When Mn<sub>2</sub>RhGe (#216) is calculated with r2SCAN, the mean net atomic charge of Mn from Bader analysis is 0.59 e, the mean net atomic charge of Rh from Bader analysis is -0.91 e and the mean net atomic charge of Ge from Bader analysis is -0.28 e.

We ran HSE06 on C17H15N7O (P-1) and found that its calculated minimum direct band gap is 3.65 eV and its calculated electronic band gap E<sub>g</sub> with SOC included is 3.62 eV.

When a BaHg<sub>2</sub>(AsO<sub>4</sub>)<sub>2</sub>(1-11) slab (#2) is calculated with r2SCAN, the surface energy is 0.4 J/m^2.

When Mg<sub>2</sub>CrWO<sub>6</sub> (#1) is calculated with r2SCAN+U, the modulus of the Cr atomic spin moment with SO coupling is 2.45 Bohr magnetons and the modulus of the W atomic spin moment with SO coupling is 0.39 Bohr magnetons.

We ran r2SCAN+U on SrLaFe<sub>2</sub>O<sub>6</sub> (#11) and found that its n(La 5d) per atom summed over filled states is 1.1, its lanthanum 5d band centre (filled states only, Fermi level at zero) is -3.52 eV, its n(La 4f) per atom summed over filled states is 0.2, its lanthanum 4f band centre (filled states only, Fermi level at zero) is -2.63 eV, its n(Fe 3d) per atom summed over filled states is 5.6 and its iron 3d band centre (filled states only, Fermi level at zero) is -6.41 eV.

When TiSiC<sub>2</sub> (#186) is calculated with r2SCAN+rVV10, the calculated energy band gap is 1.2 eV.

We ran r2SCAN, against HSE06's band edges on Ta<sub>Te</sub> in ditellurium pentoxide (Te<sub>2</sub>O<sub>5</sub>) (#4) and found that its acceptor CTL w.r.t. VBM is 0.91 eV, its ionization energy of the deepest defect level, measured from the nearer band edge is 0.91 eV, its defect-related photoluminescence (PL) peak energy is 1.31 eV and its classical energy barrier to non-radiative capture at the defect is 0.46 eV.

When LaPd<sub>2</sub>Pt (#123) is calculated with r2SCAN, the minimum lanthanum–palladium bond distance d<sub>min</sub> is 2.97 angstrom and the minimum palladium–platinum bond distance d<sub>min</sub> is 2.97 angstrom.

We ran HSE06 + SOC on the HgMgS (Hg content 18.75%)/HgZnSe (Hg content 6.25%) heterojunction on GaAs(001) and found that its barrier height for electrons going from Hg<sub>0.1875</sub>Mg<sub>0.8125</sub>S to Hg<sub>0.0625</sub>Zn<sub>0.9375</sub>Se is 0.025 eV, its barrier height for holes going from Hg<sub>0.1875</sub>Mg<sub>0.8125</sub>S to Hg<sub>0.0625</sub>Zn<sub>0.9375</sub>Se is -1.147 eV, its calculated band gap E<sub>g</sub> of Hg<sub>0.1875</sub>Mg<sub>0.8125</sub>S is 3.195 eV and its calculated band gap E<sub>g</sub> of Hg<sub>0.0625</sub>Zn<sub>0.9375</sub>Se is 2.073 eV.

Experimentally, unstrained Sb2Se2Te (R3m) has a volume of 28.79 Å³/atom (diffraction). We ran r2SCAN+D4 on Sb<sub>2</sub>Se<sub>2</sub>Te (#166) (+2% uniaxial strain along [0001]) and found that its volume per atom is 29 Å³/atom.

In experiments on Ca3Bi2 (phase not stated), the formation enthalpy is -126 kcal/mol (298 K). We ran MACE-MPA-0 (machine-learned potential) on calcium bismuthide (Ca<sub>3</sub>Bi<sub>2</sub>) (#167) and found that its formation energy from the elements is -0.8 eV atom⁻¹.

We ran r2SCAN on La<sub>2</sub>PdPt<sub>4</sub>Ge<sub>3</sub> (#115) and found that its Im ε<sub>inter</sub> at ħω = 0.5 eV is 63, its Im ε<sub>inter</sub> at ħω = 0.75 eV is 32, its Im ε<sub>inter</sub> at ħω = 1 eV is 27, its Im ε<sub>inter</sub> at ħω = 1.25 eV is 20, its Im ε<sub>inter</sub> at ħω = 1.5 eV is 17 and its Im ε<sub>inter</sub> at ħω = 2 eV is 15.

We ran r2SCAN with HSE06 band edges on F<sub>O</sub> in BaGa<sub>2</sub>Ge<sub>2</sub>O<sub>8</sub> (#14) (site 4e at 0.43 0.19 0.57) and found that its E(+/-) - E<sub>VBM</sub> is 3.91 eV.

When Ba<sub>2</sub>ZnSi<sub>3</sub> (#69) is calculated with r2SCAN, the C<sub>11</sub> is 126 GPa, the C<sub>12</sub> is 27.0 GPa, the C<sub>13</sub> is 28.6 GPa, the C<sub>22</sub> is 97.6 GPa, the C<sub>23</sub> is 26.2 GPa and the C<sub>33</sub> is 128 GPa.

We ran PBEsol on Sr2Ni2GeSi (P4mm) and found that its calculated energy band gap is 0.0 eV.

We ran r2SCAN+U on Li4CuP6O18 (P1) and found that its V<sub>zz</sub> at the Cu nucleus is -18.5 ×10²¹ V/m², its η<sub>Q</sub>(Cu) is 0.13, its absolute value of the nuclear quadrupole coupling constant of copper is 98.6 MHz and its maximum copper nuclear quadrupole resonance (NQR) frequency is 49.5 MHz.

We ran Boltzmann equation in PET-MAD, on a structure that the potential relaxed and DFT didn't on KSi<sub>2</sub>As<sub>3</sub> (#15) (temperature: 300) and found that its directionally averaged lattice contribution to the thermal conductivity at room temperature (MLFF + BTE) is 1.70 W/m·K, its κ<sub>ph</sub> at room temperature along the most thermally conductive direction, from the BTE using a machine learning potential (MLP) is 2.28 W/m·K, its lowest directional lattice thermal conductivity at room temperature from the Boltzmann transport equation with a machine-learning interatomic potential is 0.56 W/m·K, its lattice thermal conductivity anisotropy ratio κ<sub>max</sub>/κ<sub>min</sub> at room temperature (BTE, machine-learned potential) is 4.06, its Tr(κ<sub>L</sub>)/3 of the isotope-pure crystal at room temperature from the phonon Boltzmann equation with an ML interatomic potential is 1.74 W/m·K and its phonon ⟨Γ/ω⟩ at room temperature (MLIP, BTE) is 1.33 %.

We ran r2SCAN+rVV10 on CsDy(C2O4)(SO4)·H2O (P21/c) (remark: 4f levels left out) and found that its band gap pressure coefficient is -36.7 meV/GPa, its calculated volumetric deformation potential of the energy gap is 1.44 eV, its calculated direct-gap volume deformation potential a<sub>V</sub> is 1.44 eV and its K is 39.2 GPa.

We ran HSE06 on Y<sub>6</sub>As<sub>2</sub>SbBi<sub>3</sub> (#12) and found that its electronic density of states near the Fermi level (within about 0.4 eV) is 0.102 states/eV per atom.

When I4/mmm MoSi2(001) on Pnma Zr3N4(100) is calculated with r2SCAN+rVV10, the shortest distance across the interface is 1.72 angstrom and the interface dipole potential is 1.01 eV.

We ran PBEsol on FeCo<sub>3</sub>Ni<sub>2</sub> (#65) and found that its lowest ω<sub>opt</sub>(Γ) (< 0 if imaginary) is 179.6 cm⁻¹.

When neutral V<sub>Se</sub> in Rb<sub>2</sub>Se<sub>2</sub>O<sub>7</sub> (#15) (Se-rich) is calculated with r2SCAN, the formation energy without structural relaxation is 11.47 eV and the change in net magnetic moment is 0.0 Bohr magnetons.

Experimentally, MgSiN2 (wurtzite-type superstructure, orthorhombic, Pna21) has a band gap of 5.6 eV (powder, X-ray absorption and emission spectroscopy). When MgSiN2 (Pna21) is calculated with HSE06, the calculated energy band gap is 5.4 eV.

We ran r2SCAN+rVV10 with HSE06 band edges on V<sub>O</sub> in C<sub>9</sub>H<sub>7</sub>NO<sub>4</sub>Zn (#15) (site 8f at 0.06 0.1 0.57) and found that its number of unpaired electrons in the +2 charge state is 0.00, its number of unpaired electrons in the +1 charge state is 1, its number of unpaired electrons in the 0 charge state is 0.00 and its number of unpaired electrons in the -1 charge state is 1.

When a Na2Ti3O7-type lithium trititanate(001) slab is calculated with r2SCAN, the E<sub>vac</sub> − E<sub>VBM</sub> is 7.3 eV.

When MoTe<sub>3</sub> (#14) is calculated with r2SCAN+rVV10 shifted to the HSE06 gap, the refractive index n (λ → ∞) is 4.63, the electronic dielectric constant is 21.4, the refractive index n (λ = 589 nm) is 4.24, the birefringence in the long-wavelength limit is 1.674, the Δn(589 nm) is 1.129 and the E<sub>onset</sub> (direct absorption, α = 1/μm) is 0.51 eV.

When ordered LaZn<sub>2</sub>Ga<sub>1.5</sub>Al<sub>0.5</sub> (#115) is calculated with r2SCAN, the real part of the dielectric function at 633 nm is 2.3 and the imaginary part of the relative permittivity at 633 nm is 25.

We ran r2SCAN+U on YBi<sub>2</sub>MnO<sub>6</sub> (#1) and found that its Bader volume averaged over Y sites is 12.4 Å^3, its Bader volume averaged over Bi sites is 20.0 Å^3, its Bader volume averaged over Mn sites is 8.7 Å^3 and its Bader volume averaged over O sites is 14.0 Å^3.

When CsNa<sub>2</sub>PuCl<sub>6</sub> (#146) is calculated with r2SCAN+U, the modulus of the Pu atomic spin moment with SO coupling is 4.56 Bohr magnetons and the total spin moment (SOC included) is 4.85 μB per formula unit.

When Y<sub>6</sub>Sb<sub>3</sub>As<sub>2</sub>Se (#12) is calculated with r2SCAN+rVV10, the Fermi-level density of states is 0.18 per eV per atom.

When a neutral Sc vacancy (4-fold site) in YSc4CuS8 (R3m) (28-atom cell) is calculated with HSE06, the calculated largest gap near E<sub>F</sub> is 2.200 eV and the calculated HOMO-LUMO energy gap ΔE<sub>HL</sub> is 0.000 eV.

In the lab, LaN (Fm-3m) shows a volume of 18.50 Å³/atom (diffraction). We ran r2SCAN+rVV10 on wurtzite LaN (P63mc) and found that its volume per atom is 22 Å³/atom.